According to r2SCAN meta-GGA, Sr₂Ag₃ZnGe₄ (space group P4̄m2, tetragonal) has a spectral width of the indefinite-permittivity range of 0.00 eV and an interband ε_2 averaged over 800–2500 nm of 30.

According to r2SCAN+U, the point defect V_Mn⁰ in YMn₃Al₄O₁₂ (space group Im3̄, cubic) (Mn-rich) has a net moment change of 5 μB.

At the r2SCAN+rVV10 level, C₂H₄Cl₂Pt (space group P1̄, triclinic) shows an atomic volume of 13.3 Å^3/atom. When it is measured, the volume is 14.11 Å³/atom (293 K, diffraction).

At the r2SCAN meta-GGA level, a-ZrO₂ with an Y₃Ti metal gate (remark: a learned potential made the glass; this method failed a lab check: effective work function on HfO₂) shows a metal gate effective work function of 3.55 eV.

According to r2SCAN meta-GGA, Nb₂RhAu (space group P4/mmm, tetragonal) has a shear modulus G of 97.7 GPa, a Young's modulus E of 255 GPa, a Poisson's ratio of 0.31, a density ρ of 12.4 g cm⁻³, a bulk modulus B of 219 GPa and a Ranganathan–Ostoja-Starzewski anisotropy index of 1.7.

At the HSE06 hybrid DFT level, the point defect Se_Zn in ordered Mg₀.₅Zn₀.₅Se (space group R3m, rhombohedral) shows a trap level E_t − E_v (-/2-) of 2.18 eV and a trap depth E_c − E_t (-/2-) of 0.58 eV.

According to r2SCAN meta-GGA, PdPtZn₆ (space group Fmmm, orthorhombic) has a reflectance at 450 nm of 61 %, a reflectance at 550 nm of 71 %, a reflectance at 633 nm of 75 % and a reflectance at 650 nm of 76 %.

According to r2SCAN meta-GGA, Nb₂Co₂Pt (space group P4/mbm, tetragonal) has a magnitude of the Co spin magnetic moment with spin-orbit coupling of 0.69 μB.

According to r2SCAN+U+rVV10, FeSi₂O₆ (space group C2/c, monoclinic) has an in-plane conduction-band effective mass of 26 m₀, an electron effective mass m_n* (density of states) of 27 m₀, a CB effective density of states at 300 K of 3.5e+21 per cm³, an energy of the next same-spin conduction band above the lowest conduction band of 0.00 eV, an effective mass (holes) of 7.3 m₀ and an effective mass of holes within the layers of 4.9 m₀.

At the an index that was given by hand level, Fe₆Ge₂B (space group P6̄2m, hexagonal) (gap: HSE06, wavelength: 248, period: 100, width: 30, height: 150) (remark: with an index that was given by hand) shows an extinction ratio of the wire grid at 248 nm of 28.4 dB, a transmittance of the wire-grid polariser at a wavelength of 248 nm of 47 %, a refractive index n of the film at 248 nm of 1.94 and a film extinction coefficient at 248 nm of 2.40.

At the r2SCAN+rVV10 level, LiGaHfCl₆ (space group P3̄1c, trigonal) shows a modulus of the gallium nuclear quadrupole coupling e²Qq/h of 1.48 MHz, a highest nuclear quadrupole resonance frequency of gallium of 0.742 MHz, a principal EFG component V_zz at the Hf site of -0.45 ×10²¹ V/m², an electric field gradient asymmetry η at the hafnium nucleus of 0.00, a modulus of the hafnium nuclear quadrupole coupling e²Qq/h of 36.4 MHz and a highest nuclear quadrupole resonance frequency of hafnium of 7.79 MHz.

According to r2SCAN meta-GGA, Y2Ru (space group Pnma) has an atomic volume of 24.1 Å^3/atom.

At the r2SCAN+rVV10 level, melt-quenched amorphous Si-H (26 at.% H, balance Si, density 2.272 g/cm³) (remark: a learned potential made the glass; this method failed its lab check; its conductivities tend to be low) shows an Allen–Feldman (AF) thermal conductivity at T = 300 K of 0.595 W m⁻¹ K⁻¹ and an α(300 K) of 0.325 mm²/s.

At the r2SCAN with spin–orbit coupling level, electrons in spinel Sn3N4 (space group Fd-3m) (remark: The undoped crystal's own electrons and holes change the coefficient by 10 μV/K or more up to 10¹⁸ per cm³ at 900 K, and the second set's often at heavier doping and lower temperature too. Those values hang on the gap, and on giving electrons and holes the same relaxation time. r2SCAN usually makes a gap too narrow. HSE06 gives these bands a gap of 1.64 eV) shows a thermopower at 600 K for a doping level of 1e+18 cm⁻³ of -314 μV/K, a thermopower at 600 K for a doping level of 1e+19 cm⁻³ of -139 μV/K and a thermopower at 600 K for a doping level of 1e+20 cm⁻³ of -42 μV/K.

At the r2SCAN meta-GGA level, Sr₂Mg₃ZnGe₄ (space group P4̄m2, tetragonal) shows an ε_2^inter(0.5 eV) of 20, an ε_2^inter(0.75 eV) of 9.4, an ε_2^inter(1 eV) of 5.5, an ε_2^inter(1.25 eV) of 4.8, an ε_2^inter(1.5 eV) of 5.5 and an ε_2^inter(2 eV) of 12.

At the r2SCAN meta-GGA level, the 155Gd Mössbauer spectrum of GdOsRhSi₂ (space group I4̄m2, tetragonal) shows a Gd Mössbauer isomer shift with respect to a source in SmPd₃ of 0.50 mm/s, an e²qQ for Gd of -5.99 mm/s, a principal EFG component V_zz at the Gd site of -13.6 ×10²¹ V/m² and an electric field gradient asymmetry η at the gadolinium nucleus of 0.00.

At the r2SCAN meta-GGA level, Mg₃Ga₂S₆ (space group R3, rhombohedral) shows a K_0 of 42 GPa.

At the r2SCAN+U level, Cu₃Cr₂O₈ (space group P1̄, triclinic) shows a NN Cr–O separation of 1.63 angstrom and a NN Cu–O separation of 1.92 angstrom.

According to r2SCAN+U, YCrMoO₆ (space group P3̄1c, trigonal) has a number of electrons in occupied 4d states per Y atom of 1.0, a centre of gravity of the occupied Y 4d states with respect to the top of the valence band of -3.96 eV, a number of electrons in occupied 3d states per Cr atom of 4.1, a centre of gravity of the occupied Cr 3d states with respect to the top of the valence band of -2.15 eV, a number of electrons in occupied 4d states per Mo atom of 3.2 and a centre of gravity of the occupied Mo 4d states with respect to the top of the valence band of -5.36 eV.

At the r2SCAN meta-GGA level, interstitial Al diffusion in rutile SnO₂ (q=+3) (remark: this method missed its lab check) shows a migration barrier along [0 0 1] of 0.25 eV.

At the r2SCAN meta-GGA level, Y2RuPd3Si4 (space group P-4m2) shows a d_NN(Si–Si) of 2.37 angstrom, a NN Pd–Si separation of 2.42 angstrom, a NN Ru–Si separation of 2.42 angstrom and a NN Y–Si separation of 3.12 angstrom.

According to r2SCAN+rVV10, ordered Hg₀.₂₅Cd₀.₇₅Te (space group I4̄2m, tetragonal) (remark: without LO-TO splitting) has a top zone-centre optical mode of 155 cm^-1.

At the HSE06+D3 level, InS (space group R3m, rhombohedral) shows a calculated smallest valence-to-conduction band separation at the same k-point of 1.67 eV, a bandgap calculated with spin–orbit coupling (SOC) of 1.67 eV, a density ρ of 4.81 g cm⁻³ and an energy relative to competing phases of 28 meV per atom. In the lab, InS (Pnnm) shows a density of 5.18 g/cm³. In the lab, InS (orthorhombic, Pnnm) shows a band gap of 2.07 eV (4.2 K). In the lab, InS (β, orthorhombic) shows a smallest direct gap of 2.58 eV.

At the PET-OMat-S (machine-learned potential) level, W₂CoPtNi₂ (space group P4mm, tetragonal) (remark: without LO-TO splitting) shows a top zone-centre optical mode of 243 cm^-1.

According to DFT-LDA, MgB₂GeO₆ (space group R3̄, rhombohedral) has a directionally averaged hole effective mass (harmonic mean) of 1.413 m₀, a Voigt–Reuss–Hill shear modulus of 107.2 GPa, an E_Hill of 266.9 GPa, an elastic stiffness c11 of 419.0 GPa and an elastic stiffness c12 of 119.1 GPa.

At the r2SCAN meta-GGA level, CsKTcO₄ (space group P2₁/m, monoclinic) shows an energy above the hull (EAH) of 32 meV per atom, a cohesive energy per atom of 4.56 eV/atom and a density ρ of 3.53 g cm⁻³.

At the PET-MAD-S 1.6 (machine-learned potential) level, Pt2Ni2CuRu3 (space group Fmmm) (+1% biaxial strain in the (001) plane) shows a lowest q = 0 optical phonon frequency ν_opt (minus sign if imaginary) of 38.98 cm^-1.

According to r2SCAN+U shifted to the HSE06 gap, Ba₂MgV₂Si₄O₁₄ (space group P1, triclinic) has a long-wavelength limit of the optical refractive index n_∞ of 1.76, an electronic dielectric constant of 3.09, a refractive index at 589 nm of 1.83, a birefringence in the long-wavelength limit of 0.142, a birefringence (λ = 589 nm) of 0.291 and a direct absorption edge (α = 1 μm⁻¹) of 2.55 eV.

According to r2SCAN with spin–orbit coupling, electrons in TbIr3B2 (space group P6/mmm) (remark: The undoped crystal's own electrons and holes change the coefficient by 10 μV/K or more up to 10²¹ per cm³ at 300 K, up to 10²¹ at 600 K and up to 10²¹ at 900 K, and the second set's often at heavier doping and lower temperature too. Those values hang on the overlap, and on giving electrons and holes the same relaxation time. r2SCAN can close a real gap. In the DFT code and without spin-orbit coupling, HSE06 gives these bands no gap) has a thermopower at 900 K for a doping level of 1e+18 cm⁻³ of -28 μV/K, a thermopower at 900 K for a doping level of 1e+19 cm⁻³ of -28 μV/K, a thermopower at 900 K for a doping level of 1e+20 cm⁻³ of -28 μV/K and a thermopower at 900 K for a doping level of 1e+21 cm⁻³ of -28 μV/K.

According to HSE06 hybrid DFT, electron carriers in Ba₂DyBiO₆ (space group Fm3̄m, cubic) has a peak thermoelectric power factor per relaxation time at 300 K of 9.3 ×10¹⁰ W/(m K² s), a peak thermoelectric power factor per relaxation time at 600 K of 27 ×10¹⁰ W/(m K² s) and a peak thermoelectric power factor per relaxation time at 900 K of 46 ×10¹⁰ W/(m K² s).

According to rev-vdW-DF2, Hf₆Sb₂As (space group P6̄2m, hexagonal) has a density of states within about 0.2 eV of the Fermi energy of 0.818 states/eV per atom.

According to r2SCAN meta-GGA, Zr3Ni2Zn3 (space group P-62m) has a stiffness coefficient c11 of 164 GPa, a stiffness coefficient c12 of 94.1 GPa, a stiffness coefficient c13 of 111 GPa, a stiffness coefficient c33 of 156 GPa and a stiffness coefficient c44 of 60.8 GPa.